Experimental results

CaPtSi3 (tetragonal, noncentrosymmetric CeRhSi3 type, I4mm, Z = 2, 100 K, synchrotron powder XRD) by measurement -> unit cell volume 173 Å³